| Formula | Space group | System | Theory | Volume [Å³ per atom] | measured |
|---|---|---|---|---|---|
| silver subfluoride (Ag2F) | P-3m1 | +2% uniaxial strain along [1-100] | PBEsol | 14.5 | unstrained Ag2F (P-3m1): volume = 14.56 Å³/atom (diffraction) |
| chalcopyrite ZnSiN<sub>2</sub> | - | - | r²SCAN+rVV10 | 10.2 | - |
| EuMnCl<sub>4</sub> | Cmcm, #63 | - | PBE | 31.4 | - |
| RbCuF4 | I4/mcm | - | r2SCAN | 14.4 | - |